Computed values

| Formula | Space group | Case | Method | Volume [Å³/atom] | experiment |
|---|---|---|---|---|---|
| InAl3P2Sb2 | Cm, monoclinic | - | r2SCAN | 25.8 | - |
| MgZnSe2 | P-4m2, tetragonal | at 1 GPa | r2SCAN | 24.0 | - |
| Cu2CdIn2Se5 | Cm, monoclinic | - | PBEsol | 24.8 | - |
| TbScSe2 | Fd-3m, cubic | - | r2SCAN | 22.1 | - |
| BaAgAl6 | P4/mmm, tetragonal | - | PET-OMat-S (machine-learned potential) | 21.9 | - |
| TiMnFePt | Pmmm, orthorhombic | - | CHGNet 0.3.0 (machine-learned potential) | 13.7 | - |
| K2AlF6 | P-3m1, trigonal | at 15 GPa | OFR2 | 10.8 | - |
| Ga4AlSb4As | I-4m2, tetragonal | - | r2SCAN | 27.7 | - |
| KAuTe | F-43m, cubic | - | PET-MAD-S 1.6 (machine-learned potential) | 29.8 | KAuTe (P63/mmc): volume = 30.36 Å³/atom (diffraction) |
| AgC4PN4F2 | Pbcm | - | r2SCAN | 18.0 | - |
| CsCuCdCl6 | P312 | - | r2SCAN+rVV10 | 30.8 | - |
| VPd2 | Immm, orthorhombic | under uniaxial strain of -1.6% in the [001] direction | MEAM (force field) | 14.4 | unstrained VPd2 (Immm): volume = 14.18 Å³/atom (diffraction) |
| MgHg3SeTe3 | R3m, rhombohedral | - | MS-B86bl | 33.6 | - |
| K3Cu2HgF9 | P-3m1 | - | r2SCAN | 14.5 | - |
| GdSc3O6 | P212121, orthorhombic | - | r2SCAN | 12.3 | - |
| Sn2GeTe6 | R-3, rhombohedral | - | vdW-DF-C09 | 29.9 | - |
| VFeGa | I4mm, tetragonal | - | r2SCAN | 12.9 | - |
| AcC2 | I4/mmm | - | r2SCAN | 19.0 | - |
| NaEuB12 | Fm-3m, cubic | - | r2SCAN | 10.2 | - |
| C14H11Cl2N | P21, monoclinic | - | r2SCAN+rVV10 | 10.3 | - |
| Ag2GeTe3 | Cmc21, orthorhombic | - | SevenNet-0 (machine-learned potential) | 32.3 | - |
| MoW2Ge3Si3 | Amm2 | - | PBEsol | 14.1 | - |
| Sr8Rh3NbO16 | I-42m, tetragonal | - | r2SCAN | 13.9 | - |
| Rb3Y6Ni4Bi5Se2 | R3m, rhombohedral | - | r2SCAN | 31.1 | - |